{"formula": "ZrWSi", "sg": "P3m1, no. 156", "xc": "WC", "density of states within about 0.2 eV of the Fermi level [states/eV per atom]": 0.545, "mean Fermi velocity [10⁵ m/s]": 4.067}
{"formula": "rhombohedral ZnIn2S4", "sg": "R3m", "xc": "r2SCAN", "remark": "or more", "hole mass in the heaviest direction [mₑ]": 50}
{"formula": "Ni4Si2P", "sg": "Pnma, no. 62", "xc": "PBE", "largest spin moment on one atom [μB]": 0.000}
{"formula": "TiOF2 (titanyl fluoride)", "sg": "P3121, no. 152", "xc": "r2SCAN", "net moment [μB/atom]": 0.0}
{"formula": "CsRbBr6", "sg": "I422, no. 97", "case": "gap: HSE06, wavelength: 589, thickness: 500", "xc": "r2SCAN with spin-orbit coupling, by independent particles and with the shift to HSE06's gap", "spread of the onset of absorption between polarisations with spin-orbit coupling [eV]": 2.05, "absorption coefficient at 589 nm with spin-orbit coupling [per μm]": 0.00, "limiting solar efficiency of a film 500 nm thick with spin-orbit coupling [%]": 3.9, "electronic permittivity by independent particles with spin-orbit coupling": 4.43, "Abbe number with spin-orbit coupling": 3.8}
{"formula": "Ca2CdAs2", "sg": "Cmc21, no. 36", "xc": "r2SCAN+rVV10", "volume [Å³/atom]": 25, "expt.": "volume = 25.44 Å³/atom (296 K, diffraction)"}
{"formula": "BaAlGeF", "sg": "P4/nmm", "xc": "r2SCAN+rVV10", "net moment [μB/atom]": 0.0}
{"formula": "Ti4Mn6NiSi", "sg": "P-3m1, no. 164", "case": "double counting: fixed, kelvin: 600", "xc": "PBEsol+DMFT at 600 K with a fixed double counting", "magnetic ions' share of the states at the poorer edge of the gap by DMFT, taken as 0 if there is no gap or a wide band sets it [%]": 0.0}